[r2SCAN+rVV10] SbP2O6F2 (space group P-3, trigonal): linear pressure coefficient of E_g = 1.2 meV/GPa, computed ∂E_g/∂(ln V) = -0.03 eV, computed direct-gap volume deformation potential a_V = -0.05 eV, log-log slope of magnetic moment versus volume = 0.08, bulk modulus B = 25.6 GPa
[r2SCAN+rVV10] C12H7N2O7Pr (space group Cc) (remark: 4f levels left out): linear pressure coefficient of E_g = -76.8 meV/GPa, computed ∂E_g/∂(ln V) = 2.33 eV, computed direct-gap volume deformation potential a_V = 2.29 eV, bulk modulus B = 30.4 GPa
[r2SCAN] Ca2SrS3 (space group Immm, orthorhombic): linear pressure coefficient of E_g = -37.4 meV/GPa, computed ∂E_g/∂(ln V) = 2.16 eV, computed direct-gap volume deformation potential a_V = 1.43 eV, bulk modulus B = 57.8 GPa
[r2SCAN] Pr3WO6Cl3 (space group P63/m) (remark: 4f levels left out): linear pressure coefficient of E_g = 12.9 meV/GPa, computed ∂E_g/∂(ln V) = -1.36 eV, computed direct-gap volume deformation potential a_V = -1.44 eV, bulk modulus B = 105 GPa
[r2SCAN+rVV10] rock-salt CaSe (space group Fm-3m): linear pressure coefficient of E_g = -44.8 meV/GPa, computed ∂E_g/∂(ln V) = 2.41 eV, computed direct-gap volume deformation potential a_V = 1.45 eV, bulk modulus B = 53.8 GPa [observed: bulk modulus 51 GPa (equation of state)]
[r2SCAN+rVV10] C14H20Cl2N2Na2O7S2 (space group C2, monoclinic): linear pressure coefficient of E_g = -17.5 meV/GPa, computed ∂E_g/∂(ln V) = 0.30 eV, computed direct-gap volume deformation potential a_V = 0.12 eV, bulk modulus B = 17.0 GPa
[r2SCAN] hurlbutite (CaBe2P2O8): linear pressure coefficient of E_g = 59.4 meV/GPa, computed ∂E_g/∂(ln V) = -5.44 eV, computed direct-gap volume deformation potential a_V = -5.44 eV, bulk modulus B = 91.5 GPa
[r2SCAN] Cs2C2O4 (space group P21/c, monoclinic): linear pressure coefficient of E_g = -31.1 meV/GPa, computed ∂E_g/∂(ln V) = 0.73 eV, computed direct-gap volume deformation potential a_V = 0.58 eV, bulk modulus B = 23.5 GPa